According to r²SCAN+rVV10, TlBO$_3$ (space group R$\bar{3}$c) has a G-modulus of 46 GPa and an elastic modulus (E) of 126 GPa.
According to r²SCAN, YTaO$_8$Te$_2$ (space group Cmce) has a G-modulus of 48.5 GPa, an elastic modulus (E) of 121 GPa, a Poisson ratio (ν) of 0.25, a crystallographic density D$_x$ of 6.52 g/cc, a bulk modulus of 75.3 GPa and a universal elastic anisotropy index of 0.73.
At the r²SCAN level, YbClF (space group P4/nmm) shows a G-modulus of 32.2 GPa, an elastic modulus (E) of 82.6 GPa, a Poisson ratio (ν) of 0.28, a crystallographic density D$_x$ of 7.34 g/cc, a bulk modulus of 62.5 GPa and a universal elastic anisotropy index of 0.36.
At the r²SCAN level, Tm4B6O15 (space group C2/c) shows a G-modulus of 90 GPa and an elastic modulus (E) of 230 GPa.
According to r²SCAN, Ca$_4$AsCl$_5$ (space group C2/m) has a G-modulus of 14 GPa and an elastic modulus (E) of 36 GPa.
At the r²SCAN level, SnMgN$_2$ (space group Pna2$_1$) shows a G-modulus of 66.5 GPa, an elastic modulus (E) of 171 GPa, a Poisson ratio (ν) of 0.29, a crystallographic density D$_x$ of 5.10 g/cc, a bulk modulus of 133 GPa and a universal elastic anisotropy index of 0.03.
According to r²SCAN, BaMg2AuZn (space group I4mm) has a G-modulus of 14.6 GPa, an elastic modulus (E) of 39.3 GPa, a Poisson ratio (ν) of 0.34, a crystallographic density D$_x$ of 5.84 g/cc, a bulk modulus of 42.1 GPa and a universal elastic anisotropy index of 0.59.
According to r²SCAN, AuSrTeO$_6$ (space group C2) has a G-modulus of 40.8 GPa, an elastic modulus (E) of 107 GPa, a Poisson ratio (ν) of 0.31, a crystallographic density D$_x$ of 6.38 g/cc, a bulk modulus of 85.6 GPa and a universal elastic anisotropy index of 0.74.
At the r²SCAN level, Sc$_4$AsP$_3$ (space group Cmmm) shows a G-modulus of 67.3 GPa, an elastic modulus (E) of 165 GPa, a Poisson ratio (ν) of 0.22, a crystallographic density D$_x$ of 3.75 g/cc, a bulk modulus of 99.5 GPa and a universal elastic anisotropy index of 0.31.
At the r²SCAN+U+rVV10 level, Fe4SI6 (space group C2) shows a G-modulus of 9 GPa and an elastic modulus (E) of 22 GPa.
At the r²SCAN level, Hf3TaRh2 (space group P4/mmm) shows a G-modulus of 58.1 GPa, an elastic modulus (E) of 157 GPa, a Poisson ratio (ν) of 0.35, a crystallographic density D$_x$ of 14.2 g/cc, a bulk modulus of 175 GPa and a universal elastic anisotropy index of 0.66.
According to r²SCAN+rVV10, TiTe$_3$ (space group P2$_1$/m) has a G-modulus of 16.4 GPa, an elastic modulus (E) of 42.6 GPa, a Poisson ratio (ν) of 0.30, a crystallographic density D$_x$ of 6.56 g/cc, a bulk modulus of 33.2 GPa and a universal elastic anisotropy index of 3.7.
At the r²SCAN+rVV10 level, Ga3SbSe3 (space group R3m) shows a G-modulus of 28 GPa and an elastic modulus (E) of 70 GPa.
Experimentally, YPO4 (I41/amd) has a density of 4.307 g/cm³ (xenotime, 298 K) and a bulk modulus of 149 GPa (zircon, 300 K, synchrotron powder XRD). At the r²SCAN level, xenotime YPO4 (space group I41/amd) shows a G-modulus of 65.3 GPa, an elastic modulus (E) of 171 GPa, a Poisson ratio (ν) of 0.31, a crystallographic density D$_x$ of 4.25 g/cc, a bulk modulus of 145 GPa and a universal elastic anisotropy index of 3.2.
According to r²SCAN, Ru$_6$W$_2$B (space group Fm$\bar{3}$m) has a G-modulus of 180 GPa, an elastic modulus (E) of 455 GPa, a Poisson ratio (ν) of 0.26, a crystallographic density D$_x$ of 13.6 g/cc, a bulk modulus of 322 GPa and a universal elastic anisotropy index of 0.08.
According to r²SCAN, Pt5Au (space group P4/mmm) has a G-modulus of 45.6 GPa, an elastic modulus (E) of 129 GPa, a Poisson ratio (ν) of 0.41, a crystallographic density D$_x$ of 20.7 g/cc and a bulk modulus of 242 GPa.
According to r²SCAN, antiperovskite PbCa$_3$O (space group Pm$\bar{3}$m) has a G-modulus of 50.4 GPa, an elastic modulus (E) of 117 GPa, a Poisson ratio (ν) of 0.16, a crystallographic density D$_x$ of 5.04 g/cc, a bulk modulus of 58.0 GPa and a universal elastic anisotropy index of 0.05.
According to r²SCAN, Au$_3$Mg$_9$Ca (space group C2/m) has a G-modulus of 25.6 GPa, an elastic modulus (E) of 66.7 GPa, a Poisson ratio (ν) of 0.30, a crystallographic density D$_x$ of 5.18 g/cc, a bulk modulus of 56.4 GPa and a universal elastic anisotropy index of 0.71.
At the r²SCAN level, Al$_2$Pd$_9$Hf (space group P4/mmm) shows a G-modulus of 65.3 GPa, an elastic modulus (E) of 175 GPa, a Poisson ratio (ν) of 0.34, a crystallographic density D$_x$ of 11 g/cc, a bulk modulus of 184 GPa and a universal elastic anisotropy index of 1.4.
According to r²SCAN, CoCr$_3$P$_4$ (space group Pm) has a G-modulus of 91.5 GPa, an elastic modulus (E) of 209 GPa, a Poisson ratio (ν) of 0.14, a crystallographic density D$_x$ of 5.36 g/cc, a bulk modulus of 94.2 GPa and a universal elastic anisotropy index of 0.52.
According to r²SCAN+rVV10, cubic inverse perovskite Sr$_3$GeO has a G-modulus of 43.1 GPa, an elastic modulus (E) of 102 GPa, a Poisson ratio (ν) of 0.18, a crystallographic density D$_x$ of 4.61 g/cc, a bulk modulus of 53.2 GPa and a universal elastic anisotropy index of 0.03.
According to r²SCAN, thortveitite-type Sc2Ge2O7 (space group C2/m) has a G-modulus of 61 GPa and an elastic modulus (E) of 161 GPa.
According to r²SCAN, Al$_3$V$_2$Ti$_3$ (space group Immm) has a G-modulus of 51.0 GPa, an elastic modulus (E) of 134 GPa, a Poisson ratio (ν) of 0.31, a crystallographic density D$_x$ of 4.35 g/cc, a bulk modulus of 118 GPa and a universal elastic anisotropy index of 7.7.
At the r²SCAN level, Ca5Al2Sn (space group I4/mcm) shows a G-modulus of 20.0 GPa, an elastic modulus (E) of 49.4 GPa, a Poisson ratio (ν) of 0.24, a crystallographic density D$_x$ of 2.48 g/cc, a bulk modulus of 31.2 GPa and a universal elastic anisotropy index of 0.77.
According to r²SCAN, ThPt$_2$O$_4$ (space group I4$_1$/a) has a G-modulus of 52 GPa and an elastic modulus (E) of 144 GPa.
At the r²SCAN level, La6NiSn2 (space group P-62m) shows a G-modulus of 18.9 GPa, an elastic modulus (E) of 49.5 GPa, a Poisson ratio (ν) of 0.31, a crystallographic density D$_x$ of 6.66 g/cc, a bulk modulus of 43.0 GPa and a universal elastic anisotropy index of 0.31.
At the r²SCAN+rVV10 level, C$_8$H$_9$N$_3$O$_2$ (space group P$\bar{1}$) shows a G-modulus of 6.0 GPa, an elastic modulus (E) of 15.8 GPa, a Poisson ratio (ν) of 0.32, a crystallographic density D$_x$ of 1.56 g/cc, a bulk modulus of 13.3 GPa and a universal elastic anisotropy index of 4.3.
At the r²SCAN level, Sn$_2$Zn$_2$Mg$_2$Sr (space group R$\bar{3}$m) shows a G-modulus of 23.1 GPa, an elastic modulus (E) of 59.0 GPa, a Poisson ratio (ν) of 0.27, a crystallographic density D$_x$ of 5.05 g/cc, a bulk modulus of 43.4 GPa and a universal elastic anisotropy index of 1.7.
At the r²SCAN+U level, CuTaO3F (space group P-1) shows a G-modulus of 46 GPa and an elastic modulus (E) of 120 GPa.
At the r²SCAN+U level, FeMg$_{30}$CaO$_{32}$ (space group P4/mmm) shows a G-modulus of 128 GPa, an elastic modulus (E) of 305 GPa, a Poisson ratio (ν) of 0.19, a crystallographic density D$_x$ of 3.66 g/cc, a bulk modulus of 164 GPa and a universal elastic anisotropy index of 0.14.
According to r²SCAN, CuNi$_5$Fe$_2$ (space group P4/mmm) has a G-modulus of 94 GPa and an elastic modulus (E) of 245 GPa.
In experiments on BiO4N (phase not stated), the density is 4.93 g/cm³ (298 K). At the r²SCAN+rVV10 level, BiO$_4$N (space group Aem2) shows a G-modulus of 22.3 GPa, an elastic modulus (E) of 56.7 GPa, a Poisson ratio (ν) of 0.27, a crystallographic density D$_x$ of 6.08 g/cc, a bulk modulus of 38.2 GPa and a universal elastic anisotropy index of 0.92.